DFT results

BaMgPH in P3m1
functional: LDA
m$_e$*: 0.37 mₑ

SnSi$_3$O$_8$ in Cmmm
functional: HSE06
computed direct band gap: 5.474 eV

Cu$_4$Ga in I4/m
functional: r2SCAN
V/N: 12.0 A^3/atom

LiYAuGa in F$\bar{4}$3m
functional: LDA
m$_e$*: 0.64 mₑ

SrZn$_2$P$_2$ in P$\bar{3}$m1, at 6 GPa
functional: PBEsol
computed VBM–CBM gap: 0.62 eV
expt.: SrZn2P2 (P-3m1): optical gap 1.7 eV (an indirect gap, at an unstated temperature, from a diffuse-reflectance Tauc plot, on a powder)

Ba$_2$AgInO$_4$ in P4/mmm
functional: r2SCAN
band center of the strongest IR absorption: 305 cm^-1
IR intensity of the most intense mode: 1082 km/mol
sum of infrared (IR) band intensities: 4877 km/mol
max. polar LO freq.: 691 cm^-1

K2AmP4O12 in I-4
functional: r2SCAN
computed direct gap E$_g$^dir: 0.68 eV
computed electronic band gap E$_g$ with SOC included: 0.13 eV

Y$_6$CrBi$_2$ in P$\bar{6}$2m
functional: r²SCAN+rVV10
V/N: 29.0 A^3/atom

Zr$_2$Mn$_5$Sn$_3$ in P4/nmm
functional: r2SCAN
V/N: 18.8 A^3/atom

NaGaSnS$_4$ in I$\bar{4}$
functional: HSE06
HSE06 Raman shift of the most intense line: 267 cm^-1
absolute Raman efficiency of the dominant line above 50 cm⁻¹ at the HSE06 level: 615.2 10⁻⁹ per cm and steradian
HSE06 Raman efficiency summed over all non-longitudinal modes above 50 cm⁻¹: 1633.9 10⁻⁹ per cm and steradian
HSE06 area fraction of the strongest peak in the Raman spectrum: 38 %
highest Γ-point phonon frequency without LO–TO splitting (HSE06): 373 cm^-1

Sc3Ga4Al2 in C2/m
functional: r2SCAN
shear modulus of elasticity: 66.0 GPa
elastic modulus: 159 GPa
Poisson's ratio σ: 0.20
D$_{calc}$: 4.88 g/cm³
bulk modulus of elasticity: 87.8 GPa
universal elastic anisotropy index: 0.39

CaYPt in P$\bar{6}$2m
functional: r2SCAN
Fermi-level density of states g(E$_F$) in the presence of SOC: 1.03 per eV per atom
cohesive energy per atom with spin-orbit coupling (SOC): 4.61 eV atom⁻¹